Simulation summary

Ba2Y5Mg6 (space group I4/mmm) / DFT-r2SCAN / highest vibration at Γ, without the longitudinal shift 222 cm⁻¹ / lowest optical vibration 31 cm⁻¹ / frequency of Ba in step with its own copies 59 cm⁻¹
NbON (space group I41md) / DFT-r2SCAN / calculated least direct gap 1.81 eV [experimental value: NbON (P21/c): optical gap = 2.1 eV (at an unstated temperature, on a film)]
Rb2NbO3F (space group Cm) / DFT-r2SCAN / density 4.72 g/cm³ / cohesive energy 5.26 eV/atom
KAlSiS4 (space group I-4) / DFT-HSE06 / calculated band gap 5.02 eV
ZrAl8C7 (space group R-3m) / DFT-r2SCAN / net magnetic moment 0.00 μB per atom
Fe3Cr3O8 (space group C2/m) / r²SCAN+U / density 5.03 g/cm³ / energy above competing phases 7 meV/atom
Pd3Hg (space group I4/mmm) / DFT-r2SCAN / net magnetic moment 0.00 μB per atom
NaHF2 (space group R-3m), at 6 GPa / DFT (LDA) / calculated smallest direct gap 7.574 eV
NaGd3As2S2 (space group R-3m) / PET-OMat, harmonic (on a structure that the potential relaxed and DFT didn't) / lowest optical phonon at Γ (negative if imaginary) by a learned potential 21 cm⁻¹ / highest phonon at Γ without the LO shift by a learned potential 265 cm⁻¹ / lowest phonon among the waves that double the cell (negative if imaginary) by a learned potential 13 cm⁻¹ / most imaginary phonon (negative, or 0 if there is none) by a learned potential 0 cm⁻¹ / top of the phonon spectrum by a learned potential 265 cm⁻¹ / mean phonon frequency by a learned potential 139 cm⁻¹
Li2MgPb (space group Fm-3m) / DFT-r2SCAN / density 5.26 g/cm³ / energy above competing phases 34 meV/atom / cohesive energy 2.23 eV/atom / states at Fermi level 0.22 per eV per atom
stannite Cu2CdSiTe4 (space group I-42m) / DFT-r2SCAN / calculated band gap 0.74 eV
antifluorite Li2Te / GW (G₀W₀@PBE) / calculated band gap 3.62 eV
GaSe, doped with 10^18.6 cm⁻³ Mg, grown at 900 °C with anion share 1 and 10^−2 bar of hydrogen, annealed at 575 °C / VASP (PBEsol with hybrid band edges) / log10 of the holes per cm³ 15.22 / acceptor level 0.225 eV / log10 of the solubility per cm³ 17.27
rutile SnO2 (space group P42/mnm), at 4 gigapascals / rev-vdW-DF2 / volume 12.4 Å³ per atom [experimental value: SnO2 (P42/mnm) at ambient pressure: volume = 11.91 Å³/atom (diffraction)]
BiCdO2Br (space group Cmcm) / DFT-HSE06 / calculated least direct gap 3.27 eV / density 7.32 g/cm³ / energy above competing phases 63 meV/atom
Ba3Cd (space group Cmcm) / DFT-r2SCAN / net magnetic moment 0.20 μB per atom
Ir3Be4B (space group Cmmm) / DFT-PBE / density 12.48 g/cm³ / energy above competing phases 112 meV/atom / cohesive energy 5.77 eV/atom / states at Fermi level 0.27 per eV per atom
Bi2Te3 (space group R-3m) / DFT-PBE / volume 36.9 Å³ per atom [experimental value: volume = 33.95 Å³/atom (diffraction)]
LiGaBr4 (space group Cmcm) / DFT-r2SCAN (remark: without LO-TO splitting) / highest zone-center phonon frequency 295 cm⁻¹
SrNiO2 (space group Cmcm), (001) surface, 7.4 Å film / DFT-HSE06 (remark: doubtful: this k-mesh is coarse for a metal) / surface electron affinity 1.85 eV
Ag8Te5Se3 (space group P1) / DFT-PBE / energy above competing phases 19 meV/atom
PbCaTi2O6 (space group I-42m) / DFT-r2SCAN (remark: doubtful) / hole mass (harmonic mean over directions) 1.091 m_e
Li5Cu2Ge2 (space group P-3m1) / r²SCAN+rVV10, from the optical spectrum / plasma energy of the free electrons 4.36 eV
TlSr2FeO5 (space group P4/mmm) / DFT-r2SCAN / largest atomic moment 3.50 μB / magnetisation 0.00 T / lead of parallel spins over the best other order -13 meV per magnetic atom
hcp Mg (space group P63/mmc) / DFT-PBE (remark: doubtful) / density of states within about 0.4 eV of the Fermi level 0.376 states/eV per atom
LiMg4B3N6 (space group Im-3m) / DFT-r2SCAN / volume 10.4 Å³ per atom
NiMnFeO4 (space group Imma) / r²SCAN+rVV10 / formation energy -1.76 eV per atom
AlB2-type LuB2 / DFT-PBEsol / density 9.971 g/cm³ / mean distance to the nearest neighbour 2.106 Å / lattice constant a 3.216 Å / lattice constant c 3.655 Å / mean distance from the Lu site to its 12 nearest neighbours 2.605 Å [experimental value: density = 9.76 g/cm³ (AlB2 type, calculated from lattice constants), a = 3.246, c = 3.704 Å (hexagonal)]
TiSiO4 (space group F-43m) / PET-OMAD-S (machine-learned potential) / shear modulus (Hill average) 24.21 GPa / Young's modulus (Hill average) 67.76 GPa / Poisson's ratio (Hill average) 0.399 / longitudinal speed of sound in a polycrystal 8.759 km/s / transverse speed of sound in a polycrystal 3.584 km/s / elastic Debye temperature 441.0 K
GaGeTe (space group R-3m) / r²SCAN+D4 / calculated band gap 0.56 eV
SmZn2Ge2 (space group I4/mmm) / DFT-r2SCAN (remark: 4f levels left out) / calculated band gap 0.00 eV
AgPH2Se2 (space group C2/m) / rev-vdW-DF2 / volume 18.5 Å³ per atom